Computed values

When YGaN2 (P-4m2) is calculated with GW (G0W0@LDA), the calculated smallest valence-to-conduction band gap at the same k-point is 2.616 eV. When wurtzite cadmium monosulfide (P6_3mc) (-2.4% strain along the [11-20] axis, no transverse cell relaxation) is calculated with WC, the calculated smallest valence-to-conduction band gap at the same k-point is 1.264 eV. Experiment gives unstrained CdS (P63mc) a band gap of 2.45 eV (298 K). When antifluorite dilithium sulfide (under biaxial strain of -2.4% in the (111) plane) is calculated with PBE, the calculated smallest valence-to-conduction band gap at the same k-point is 4.476 eV. When 2H-stannic sulfide (P-3m1) is calculated with GW (G0W0@PBEsol), the calculated smallest valence-to-conduction band gap at the same k-point is 2.438 eV. Experimentally, SnS2 (P-3m1) has a smallest direct gap of 2.88 eV (CdI2 type (C6), direct transition, optical absorption). We ran r2SCAN on ordered Ge0.25Si0.75 (P3m1) (under biaxial strain of -2% in the (0001) plane) and found that its calculated smallest valence-to-conduction band gap at the same k-point is 1.298 eV. We ran PBE0@PBE on a HfSnO4(010) slab (P2_1/m) (6.9 Å thick layer) and found that its calculated smallest valence-to-conduction band gap at the same k-point is 5.338 eV. When B1 burnt lime (under biaxial strain of +3.6% in the (001) plane) is calculated with GW (G0W0@LDA), the calculated smallest valence-to-conduction band gap at the same k-point is 6.280 eV. In experiments on unstrained CaO (Fm-3m), the smallest direct gap is 7.08 eV (assigned to Γ though others put the least direct gap at X, at an unstated temperature). When ordered Mg0.5Zn0.5O (R-3m) is calculated with vdW-DF-cx, the calculated smallest valence-to-conduction band gap at the same k-point is 2.916 eV. In experiments on Mg0.5Zn0.5O (alloy, P63mc), the band gap is 4.5 eV (film). When zinc-blende boron antimonide is calculated with PBE0, the calculated smallest valence-to-conduction band gap at the same k-point is 4.444 eV. We ran PBEsol on an AuAlC2N4(010) slab (C2/m) (6.3 Å thick layer) and found that its calculated smallest valence-to-conduction band gap at the same k-point is 3.556 eV. We ran GW (G0W0@PBE) on 3C-carborundum (under biaxial strain of +1.5% in the (001) plane) and found that its calculated smallest valence-to-conduction band gap at the same k-point is 5.522 eV. In experiments on unstrained SiC (3C, F-43m), the smallest direct gap is 6.0 eV (298 K). We ran HSE06@PBE on Na2HfMoO6 (R3) and found that its calculated smallest valence-to-conduction band gap at the same k-point is 3.639 eV. We ran HSEsol on AlBP2 (P-4m2) (5 GPa) and found that its calculated smallest valence-to-conduction band gap at the same k-point is 1.279 eV. We ran HSE06@PBE on CdZnS2 (P-4m2) and found that its calculated smallest valence-to-conduction band gap at the same k-point is 2.488 eV. We ran GW (G0W0@PBE) on rock-salt calcium monosulfide (under biaxial strain of +1.6% in the (001) plane) and found that its calculated smallest valence-to-conduction band gap at the same k-point is 4.995 eV. In experiments on unstrained CaS (NaCl structure, Fm-3m), the smallest direct gap is 5.34 eV (2 K, at X). When HfPtSi (F-43m) (constrained to the TiPtSi lattice) is calculated with GW (G0W0@PBE), the calculated smallest valence-to-conduction band gap at the same k-point is 2.823 eV. When luzonite AlGa3As4 (P-43m) is calculated with HSE06@PBE, the calculated smallest valence-to-conduction band gap at the same k-point is 1.550 eV. In the lab, Ga0.75Al0.25As (alloy, F-43m) shows a band gap of 1.81 eV (film, 300 K, direct, reflectivity). We ran PBE0 on caesium auride (Pm-3m) and found that its calculated smallest valence-to-conduction band gap at the same k-point is 2.289 eV. We ran HSE06@PBE on β-sodium azide (9 GPa) and found that its calculated smallest valence-to-conduction band gap at the same k-point is 5.430 eV. We ran HSE06@PBE on ZrSnSe4 (I-4) ((110) biaxial strain, ε∥ = +4.5%, ε⊥ = 0) and found that its calculated smallest valence-to-conduction band gap at the same k-point is 1.749 eV. When rock-salt RbCl (Fm-3m) is calculated with GLLB-SC, the calculated smallest valence-to-conduction band gap at the same k-point is 9.760 eV. As measured, it has a band gap of 8.3 eV. We ran r2SCAN on cubic boron monoarsenide (under uniaxial strain of +1.6% in the [001] direction) and found that its calculated smallest valence-to-conduction band gap at the same k-point is 3.333 eV. In the lab, unstrained BAs (F-43m) shows a smallest direct gap of 4.12 eV (298 K, ellipsometry). When stishovite (silicon(IV) oxide) (P4_2/mnm) (16 GPa) is calculated with TASK, the calculated smallest valence-to-conduction band gap at the same k-point is 8.635 eV. In the lab, SiO2 (P42/mnm) at ambient pressure shows an optical gap of 8.75 eV (single crystal, 290 K, optical absorption threshold). When MgCdS2 (P3m1) (+3% uniaxial strain along [0001], other dimensions held) is calculated with GLLB-SC, the calculated smallest valence-to-conduction band gap at the same k-point is 3.546 eV.